Calculated properties

ScHf2Al9 [P4/mmm, No. 123] by DFT (r2SCAN) → B0 107 GPa
Y2SeH4 [R-3m, No. 166] by MACE-MPA-0 (machine-learned potential) → B0 75 GPa
Na2HgO2 [I4/mmm, No. 139] by r2SCAN+rVV10 → B0 54 GPa
Pt5Ge2 [P4/mmm, No. 123] by DFT (r2SCAN) → B0 216 GPa
C10H22O2Sn [P-1, No. 2] by r2SCAN+rVV10 → B0 10 GPa
CaPt3B [P4mm, No. 99] by DFT (r2SCAN) → B0 171 GPa
NiPt3Cu4 [Immm, No. 71] by DFT (r2SCAN) → B0 200 GPa
FeAl5 [Pmma] by DFT (r2SCAN) → B0 89 GPa
Mg2PtSn [P63/mmc, No. 194] by PET-OMat-S (machine-learned potential) → B0 86 GPa
V6AuSi [Pm-3, No. 200] by DFT (r2SCAN) → B0 205 GPa
cubic Lu2O3 by vdW-DF2 → B0 140 GPa [measured: bulk modulus = 144 GPa (powder, equation of state)]
Co3Ir [Cmmm] by DFT (r2SCAN) → B0 214 GPa